First-principles data

| Crystal | Space group | System | measured | Theory | Remark | Result |
|---|---|---|---|---|---|---|
| Zr$_2$CoNi$_3$Ge$_3$ | Amm2, No. 38 | ε$_{biax}$ = -1% in the (001) plane | - | r2SCAN | - | unit-cell parameter a 3.889 Å; b 9.891 Å; c-axis length 6.543 Å; crystal density 8.385 g/cc; average nearest-neighbor distance 2.454 Å; shortest Ni nearest-neighbour distance 2.343 Å |
| In$_2$Al$_2$PAs$_3$ | R3m, No. 160 | - | - | HSE06 | - | mean atomic volume 25 Å^3/atom |
| Sr$_2$Cu$_2$TeSeF$_2$ | P4mm, No. 99 | - | - | r2SCAN | - | theoretical smallest direct band-gap energy E$_g$,dir 1.68 eV; theoretical band gap with SOC 1.57 eV |
| skutterudite cobalt triphosphide | - | - | optical gap 0.45 eV (at an unstated temperature) | B3LYP | - | theoretical VBM–CBM gap 0.6 eV |
| Mg$_4$IrSn | P-1, No. 2 | - | - | r2SCAN | - | enthalpy of formation -0.3 eV per atom |
| Mg2NbPd3 | P4/mmm | +2% biaxial strain in the (100) plane | - | HSE06 | - | mean atomic volume 16 Å^3/atom |
| Ca$_2$BiIrO$_6$ | P2$_1$/c, No. 14 | - | - | r2SCAN | has imaginary modes | maximum imaginary frequency in the phonon spectrum (given as negative) -215 1/cm |
| Ba$_7$BiS$_5$ | Cmcm, No. 63 | - | - | r²SCAN+rVV10 | - | first-neighbor distance r(Ba–S) 3.10 Å; first-neighbor distance r(Ba–Bi) 3.49 Å |
| BaPd$_5$As$_3$ | Cmcm, No. 63 | - | - | r2SCAN | - | density of electronic states at ε$_F$ 0.39 per eV per atom |
| Ca$_4$Si$_2$O$_7$F$_2$ | P2$_1$/c, No. 14 | substitutional Al on the Si site, Wyckoff 4e, x = 0.23, y = 0.19, z = 0.63 | - | r²SCAN with HSE06 band edges | - | N$_{unpaired}$ (q = 0) 1; N$_{unpaired}$ (q = -1) 0.00 |
| Hf3TiRh2 | P4mm | - | - | r2SCAN | - | bulk modulus 160 GPa |
| TiCoCuAl | Pmmm, No. 47 | - | - | PET-OMat-S (machine-learned potential) | - | bulk modulus 144 GPa |
| Sc$_2$Ir$_6$B | Fm-3m, No. 225 | - | - | Meep, on r²SCAN | - | polarization extinction ratio (PER) of the wire grid at 365 nm 40.0 dB; WGP transmittance at 365 nm 64 % |
| SrIn2Sn | P21/m | 119Sn Mössbauer spectrum | - | r2SCAN | - | Sn isomer shift relative to CaSnO$_3$ or SnO$_2$ 2.07 mm/s; tin quadrupole splitting Δ -0.29 mm/s; electric field gradient V$_{zz}$ at Sn 3.34 ×10²¹ V/m²; asymmetry parameter η of the Sn EFG tensor 0.43 |
| ZnAlF$_5$·2H$_2$O | Imma, No. 74 | - | - | r2SCAN | - | theoretical smallest direct band-gap energy E$_g$,dir 6.41 eV |
| YZn (100)/LiH (100) | - | - | - | r²SCAN+rVV10 with HSE06 band edges | this method failed a lab check: a barrier's change between two metals on one substrate | n-type Schottky barrier height 1.61 eV; p-type Schottky barrier height 2.36 eV |